Computed values

Compound & Symmetry & Case & Method & Result & measured \\
\hline
BaCo2O4 & Imm2 & - & r2SCAN+U & net spin moment 0.00 Bohr magnetons per atom & - \\
InSbSe3 & R3m & sheet, 1 layer & PET-MAD-S 1.6+D3(BJ) (machine-learned potential) & cleavage energy 0.40 J m⁻² & - \\
Bi2CdSe3Cl2 & C2/m & - & DFT (r2SCAN) & crystal density 6.38 g/cm3; energy of cohesion 2.68 eV atom⁻¹ & - \\
K2CaC2O6 & R-3m & - & MACE-MPA-0 (machine-learned potential) & atomic volume 14.6 Å³/atom & volume = 13.83 Å³/atom (diffraction) \\
Na3AgIn4S8 & R-3m & - & DFT (PBE) & crystal density 4.40 g/cm3; energy of cohesion 3.21 eV atom⁻¹; density of states at the Fermi level 0.02 per eV per atom & - \\
In2Ga2P3As & Pmm2 & -1% uniaxial strain along [100] & PET-OMAD-S (machine-learned potential) & strain energy 0.669 meV per atom; stress along the uniaxial loading direction (positive for tension) -0.923 GPa & - \\
LiCoAl2 & Fm-3m & - & DFT (PBEsol) & crystal density 4.07 g/cm3; density of states at the Fermi level 0.55 per eV per atom & - \\
SrSn4As5 & R-3m & - & DFT (r2SCAN) & crystal density 6.24 g/cm3; energy of cohesion 3.22 eV atom⁻¹; density of states at the Fermi level 0.26 per eV per atom & - \\